Calculated properties

Crystal & Space group & System & experimental value & Theory & Remark & Total magnetic moment per atom [μB/atom] \\
\hline
Sc$_3$I$_7$Cl & Cm & - & - & r2SCAN+rVV10 & - & 0.09 \\
CuGeP$_{14}$ & P$\bar{1}$ & - & - & r2SCAN & - & 0.00 \\
Mg12SeS22 & P-3 & - & - & HSE06 & - & 0.00 \\
Am$_2$LiO$_3$ & Immm & - & - & r2SCAN & - & 2.17 \\
Pd$_4$Pt$_2$Cu$_2$Ru & Imm2 & - & - & mBEEF & - & 0.38 \\
CoV$_3$Sb$_2$P$_6$O$_{24}$ & P1 & - & - & r2SCAN+U & - & 0.22 \\
AlBiSe$_2$ & C2/c & - & - & r2SCAN+rVV10 & - & 0.00 \\
SmTiGe & I4/mmm & - & - & HISS & - & 2.34 \\
post-perovskite Fe$_2$O$_3$ & - & - & Fe2O3 (γ (maghemite), cubic): saturation moment per atom 0.48 μB & r2SCAN & - & 1.98 \\
LiSm2YTe5 & C2/m & - & - & r2SCAN & 4f moments left out & 0.00 \\
Ca$_5$Sr$_2$Ba$_2$ & C2/m & - & - & r2SCAN & - & 0.00 \\
Sn$_2$Mn$_2$Sm & I4/mmm & - & - & SCAN+rVV10 & - & 1.17 \\
A15 IrNb$_3$ & - & - & - & r2SCAN+D3 & - & 0.00 \\
Mn2Pd2Ni3 & C2/m & - & - & vdW-DF & - & 1.38 \\
Ni$_4$CaSrF$_{12}$ & C2/m & +2% (001) biaxial strain, out-of-plane dimension fixed & - & r2SCAN & - & 0.44 \\
NH$_4$MnBr$_3$ & P6$_3$ & - & - & r2SCAN+U+rVV10 & - & 0.00 \\
IrGdBa$_3$O$_6$ & R$\bar{3}$c & - & - & r2SCAN & - & 0.00 \\
AlGa$_2$Mn$_3$ & Cmmm & under +3% shear between [010] and [001] & - & r2SCAN+rVV10 & - & 1.38 \\
L12 Pt$_3$Fe & Pm$\bar{3}$m & - & Fe0.25Pt0.75 (alloy, Fm-3m): saturation moment per atom 0.94 μB (4.2 K, magnetization) & vdW-DF-cx & not the ground state & 1.06 \\
Mn3Al4Ge2 & Immm & - & - & r2SCAN & - & 0.00 \\
CsLiIrCl6 & P312 & - & - & LDA & - & 0.10 \\
Si & - & - & - & HSE06 & - & 0.00 \\
orthoferrite FeYO$_3$ & - & - & - & r2SCAN+U & - & 0.00 \\
Cs2NiF6 & Fm-3m & - & - & r2SCAN & - & 0.00 \\